At the r2SCAN+rVV10 level, amorphous hafnium lanthanum oxide (Hf<sub>0.56</sub>La<sub>0.44</sub>O<sub>1.78</sub>) (remark: a learned potential made the glass) shows a mean Born effective charge (BEC) on hafnium atoms of 4.78 e, a mean Born effective charge (BEC) on lanthanum atoms of 4.20 e and a mean Born effective charge (BEC) on oxygen atoms of -2.54 e.

At the r2SCAN+U+rVV10 and HSE06 level, NH<sub>4</sub>Fe(HPO<sub>3</sub>)<sub>2</sub> (space group P6<sub>3</sub>mc, No. 186) (remark: has imaginary modes) shows an electronic contribution to the dielectric constant of 2.83, an optical index n of 1.68, an optical birefringence of 0.144, a below-bandgap Fresnel reflectance of 0.065, an electronic polarizability volume of 14.1 Å³ per formula unit and a highest infrared-active longitudinal optical mode frequency of 3473 1/cm.

According to r²SCAN, Mg<sub>3</sub>TaON<sub>3</sub> (space group R3m, No. 160) has a net magnetic moment μ of 0.00 μ_B/atom.

At the r²SCAN level, ScHfFe4 (space group F-43m) shows a density of electronic states at ε<sub>F</sub> of 0.35 per eV per atom.

According to vdW-DF, AgInS<sub>2</sub> (space group P-4m2, No. 115) has a volume per atom of 27.2 Å³ per atom. Experimentally, AgInS2 (R-3m) has a volume of 19.76 Å³/atom (diffraction).

At the r²SCAN level, Sr<sub>3</sub>CuPtO<sub>6</sub> (space group C2/c, No. 15) shows a u<sub>rms</sub>(Pt) along a at 298 K of 0.055 Å, an rms vibrational amplitude of Pt in the b direction at 298 K of 0.059 Å, a 298 K rms displacement ⟨u_c²⟩^(1/2) of platinum atoms of 0.054 Å, a u<sub>rms</sub>(O) along a at 298 K of 0.083 Å, an rms vibrational amplitude of O in the b direction at 298 K of 0.091 Å and a 298 K rms displacement ⟨u_c²⟩^(1/2) of oxygen atoms of 0.079 Å.

According to vdW-DF3-opt2, CsTlTiF<sub>6</sub> (space group P312, No. 149) has a volume per atom of 21.5 Å³ per atom.

According to r²SCAN, Y<sub>2</sub>CF (space group P2/m, No. 10) has a product of resistivity and electron mean free path along the least favourable axis of 299 ×10⁻¹⁶ Ω m².

According to HSE06 + spin-orbit coupling, electrons in Ag4HgGe2S7 (space group Cc) has an absolute Seebeck coefficient S(T = 600 K) at doping level N = 1e+18 cm⁻³ of -377 μV/K, an absolute Seebeck coefficient S(T = 600 K) at doping level N = 1e+19 cm⁻³ of -190 μV/K and an absolute Seebeck coefficient S(T = 600 K) at doping level N = 1e+20 cm⁻³ of -62 μV/K.

According to r²SCAN, EuFe2As2 (space group I4/mmm) has an ε<sub>1</sub> at 633 nm of 6.3 and an absorptive part ε<sub>2</sub> of the complex permittivity for 633 nm light of 19.

According to r²SCAN, Al<sub>2</sub>SnO<sub>4</sub> (space group Ama2, No. 40) has a rigidity modulus of 35.4 GPa, a Young's modulus of elasticity of 90.0 GPa, a Poisson's ratio σ of 0.27, a density ρ of 3.99 g/cm^3, a bulk modulus of elasticity of 64.5 GPa and an elastic anisotropy (universal index) of 1.4.

At the r2SCAN+rVV10 level, P4/mmm MnGa(001) on Pnma CaSnO3(010) shows a minimum atom–atom distance between film and substrate of 2.04 Å.

According to HSE06, electrons in TlSmS2 (space group R-3m) has a maximum power factor divided by relaxation time at 300 K of 28 ×10¹⁰ W/(m K² s), a maximum power factor divided by relaxation time at 600 K of 67 ×10¹⁰ W/(m K² s) and a maximum power factor divided by relaxation time at 900 K of 110 ×10¹⁰ W/(m K² s).

At the r²SCAN level, Y2Ti2Ge2N (space group I4/mmm) shows a volume per atom of 18.3 Å³ per atom.

According to r2SCAN+rVV10, GeTaS<sub>3</sub> (space group Pnma, No. 62) has a mean Bader effective charge Q<sub>B</sub> of Ge of 0.91 e, a mean Bader effective charge Q<sub>B</sub> of Ta of 1.94 e and a mean Bader effective charge Q<sub>B</sub> of S of -0.95 e.

According to HSE06, Hg<sub>2</sub>Zn<sub>4</sub>SeTe<sub>5</sub> (space group P3m1, No. 156) has a calculated max. energy gap near E<sub>F</sub> of 0.627 eV and a calculated occupied-unoccupied gap of 0.627 eV.

At the r2SCAN+rVV10 with HSE06 band edges level, a F substitutional on S in Ga<sub>2</sub>TeS<sub>2</sub> (space group I4<sub>1</sub>md, No. 109) (at the chemical potential limit most favorable to the defect) shows a formation energy (charge +1, Fermi level at VBM) of 0.08 eV, a formation energy (charge 0, Fermi level at VBM) of 1.95 eV, a formation energy (charge -1, Fermi level at VBM) of 3.11 eV, a formation energy (charge -2, Fermi level at VBM) of 6.21 eV and a formation energy (charge -3, Fermi level at VBM) of 9.25 eV.

At the r2SCAN+U level, CaAgMnCl<sub>6</sub> (space group P-31c, No. 163) shows an absolute value of the nuclear quadrupole coupling constant of chlorine of 26.4 MHz and a highest-frequency Cl NQR line of 14.0 MHz.

At the r2SCAN shifted to the HSE06 gap level, NaTiVS4 (space group Cm) shows a calculated absorption onset relative to the band gap of 0.04 eV, a direct-transition absorption onset at α = 10 × 10⁴ cm⁻¹ of 1.13 eV, a 589 nm absorption coefficient due to k-conserving transitions of 37 per μm and an ideal solar cell efficiency for a 0.5 μm thick absorber with direct absorption only of 31.0 %.

According to r²SCAN, ZrSiO4 (space group I41/amd) has an electronic contribution to the dielectric constant of 3.87. In experiments on ZrSiO4 (I41/amd), the electronic permittivity is 3.84 (zircon, above 10^12 Hz).

At the r2SCAN shifted to the HSE06 gap level, Zn5SeS4 (space group P3m1) shows a n<sub>⊥c</sub> (λ = 589 nm) of 2.42 and a refractive index n<sub>c</sub> at 589 nm of 2.44.

According to LDA, NbAu (space group Pmma, No. 51) has a volume per atom of 16.6 Å³ per atom.

According to r2SCAN+rVV10, trigonal TiTe<sub>2</sub>(0001)/trigonal MgI<sub>2</sub>(0001) (remark: this method failed a lab check: work of separation) has a work of interfacial separation of 0.210 J m-2.

According to r²SCAN, V<sub>3</sub>B<sub>2</sub> (space group P4/mbm, No. 127) (absolute temperature 600 K) has a cubic-to-harmonic force ratio in percent at classical thermal displacements of 14, a percent 4-phonon contribution to τ⁻¹ of heat-carrying phonons of 3 and a percent of lattice heat conduction due to interband phonon tunneling of 0.00.

According to r2SCAN+rVV10, Rb<sub>5</sub>AuPoO<sub>2</sub> (space group P4/mmm, No. 123) has a m* of holes parallel to the (001) plane of 2.3 m0 and a c-axis hole mass m<sub>h</sub>,c of 8.2 m0.

According to r2SCAN with HSE06 band edges, an interstitial H atom in KAuS<sub>5</sub> (space group Ibam, No. 72) has a zero-phonon line energy E<sub>ZPL</sub> for capture of a hole by the defect with charge -1 of 1.36 eV, a Franck–Condon shift for hole capture at charge -1 of 0.29 eV, a PL band maximum ħω_max for radiative capture of a VBM hole in charge state -1 of 1.07 eV and a 300 K emission peak width (FWHM) for capture of a VBM hole by the -1 charge state of 0.37 eV.

At the r2SCAN+U+rVV10 and HSE06 level, C<sub>4</sub>H<sub>6</sub>NiO<sub>6</sub> (space group P2<sub>1</sub>/c, No. 14) shows a frequency ω of the strongest infrared-active mode of 3114 1/cm, an I<sub>IR</sub> of the strongest band of 4751 km/mol, a summed IR intensity ΣI_IR of 10783 km/mol and a highest infrared-active longitudinal optical mode frequency of 3220 1/cm.

According to r²SCAN, Y2Pt5Cu2Zn (space group P4/mbm) has a ħω_p (intraband, unscreened) of 3.41 eV, a minimum unscreened plasma energy over polarizations of 2.93 eV, a position of the lowest plasmon resonance of 12.93 eV, a localised surface plasmon Q factor (−ε<sub>1</sub>/ε<sub>2</sub>) for 633 nm light of 0.14, an absorptance averaged over the solar spectrum in the opaque limit of 38 % and a T<sub>vis</sub> of a 10 nm film of 20 %.

According to r²SCAN, Mg<sub>6</sub>CrS<sub>8</sub> (space group Fm-3m, No. 225) has a magnetization of 0.10 T and a P(E<sub>F</sub>) of 61 %.

At the SCAN+rVV10 level, SnSiO4 (space group P312) (-3% biaxial strain in the (0001) plane) shows an electron effective mass of 0.58 m0.

At the r2SCAN+rVV10 level, amorphous Ta95Ge5 oxide (remark: a learned potential made the glass; this method failed its lab check; its conductivities tend to be low) shows an AF thermal conductivity at 300 K of 0.644 W/(m K) and a D<sub>th</sub> at 300 K of 0.303 mm²/s.

According to r²SCAN, LaYPt<sub>4</sub>In<sub>2</sub> (space group P-6m2, No. 187) has an ε<sub>2</sub>^inter(3 eV) of 9.9 and an ε<sub>2</sub>^inter(5 eV) of 9.0.